Simulation summary

nickel beryllium silicide (Ni₃BeSi₄) in R-3m, #166; DFT (r2SCAN); average volume per atom: 12 Å³ per atom
barium calcium beryllium nitride (BaCaBe₄N₄) in Cccm, #66; r2SCAN+rVV10; average volume per atom: 12 Å³ per atom
hexagonal NiSe in P63/mmc; DFT-PBEsol; average volume per atom: 15 Å³ per atom [measured: volume = 15.51 Å³/atom (diffraction)]
Nb₃Sb₂Se₅ in I-43m, #217; hybrid DFT (HSE06); average volume per atom: 20 Å³ per atom
MoSeTe in R3m, #160; PBE+D3(BJ); average volume per atom: 22 Å³ per atom
sodium lithium gold telluride (Na₂LiAuTe₂) in Pmc2₁, #26; r2SCAN+rVV10; average volume per atom: 25 Å³ per atom
barium beryllium oxide (BaBe₄O₅) in C2, #5; r2SCANh; average volume per atom: 10 Å³ per atom
LiTi₂Al₃ intermetallic in Cmmm, #65; DFT (r2SCAN); average volume per atom: 16 Å³ per atom
cesium copper oxide (Cs₃CuO₃) in P6₃/m, #176; DFT (r2SCAN); average volume per atom: 26 Å³ per atom
tungsten molybdenum sulfide (WMoS₄) in P-6m2, #187; DFT (LDA); average volume per atom: 17 Å³ per atom
cinnabar-type mercuric selenide; r2SCAN+rVV10; average volume per atom: 26 Å³ per atom [measured: HgSe (F-43m): volume = 28.07 Å³/atom (diffraction)]
Gd₂YbMg₂ intermetallic in I4/mmm, #139; DFT-PBE; average volume per atom: 30 Å³ per atom
HfRh₃ intermetallic in Pm-3m, #221, under biaxial strain of -2.4% in the (001) plane; DFT-PBEsol; average volume per atom: 14 Å³ per atom [measured: unstrained HfRh3 (Pm-3m): volume = 14.96 Å³/atom (diffraction)]
sodium calcium titanium oxide (NaCa₂TiO₄) in Cmmm, #65; DFT (r2SCAN); average volume per atom: 12 Å³ per atom
B2 NiAl in Pm-3m; DFT-PBEsol; average volume per atom: 12 Å³ per atom [measured: volume = 11.96 Å³/atom (diffraction)]
rock salt calcium selenide, 3 GPa; optB88-vdW; average volume per atom: 25 Å³ per atom
calcium nickel boride (CaNi₄B) in P6/mmm, #191; DFT (r2SCAN); average volume per atom: 12 Å³ per atom [measured: volume = 12.68 Å³/atom (diffraction)]
MnFe intermetallic in Pm-3m, #221; DFT (r2SCAN); average volume per atom: 13 Å³ per atom
rock-salt PbSe in Fm-3m, at 2 GPa; DFT-PBEsol; average volume per atom: 27 Å³ per atom [measured: PbSe (Fm-3m) at ambient pressure: volume = 28.71 Å³/atom (diffraction)]
MgMnCu4 in F-43m; DFT (r2SCAN); average volume per atom: 14 Å³ per atom
TlAg2AsS4 in I-42m; r2SCAN+rVV10; average volume per atom: 23 Å³ per atom
LiIrGe in P4/nmm; DFT (r2SCAN); average volume per atom: 17 Å³ per atom
cesium nickel indium fluoride (CsNiInF₆) in Imma, #74; r2SCAN+U; average volume per atom: 17 Å³ per atom
BHf₂NaS₂ in P-3m1, #164; DFT (r2SCAN); average volume per atom: 17 Å³ per atom